FeSb2O4 (P42/mbc): theory against experiment

Bulk modulus. In the lab it is 49 GPa (298 K, high-pressure X-ray powder diffraction). Calculations give 58 GPa with r2SCAN+U+rVV10.

Volume. In the lab it is 15.60 Å³/atom (diffraction) and 15.58 Å³/atom (diffraction). Calculations give 15.22 Å³/atom with AM05, 15.19 Å³/atom with vdW-DF3-opt2, 15.27 Å³/atom with optB86b-vdW, 14.85 Å³/atom with GGA-PBEsol, 16.62 Å³/atom with PET-OMat-S (machine-learned potential), 15.47 Å³/atom with r2SCAN+D4, 16.81 Å³/atom with revPBE, 16.49 Å³/atom with LAK, 16.05 Å³/atom with HSE, 16.02 Å³/atom with PBE0, 15.75 Å³/atom with r²SCAN, 16.69 Å³/atom with PBE+U, 16.03 Å³/atom with GGA-PBE and 14.85 Å³/atom with vdW-DF-cx.

Density. In the lab it is 5.53 g/cm³ (schafarzikite, single crystal). Calculations give 5.61 g/cm³ with r2SCAN+rVV10, 5.51 g/cm³ with r2SCAN+U+rVV10, 5.4 g/cm³ with r2SCAN+U, 5.47 g/cm³ with r²SCAN and 5.377 g/cm³ with GGA-PBE.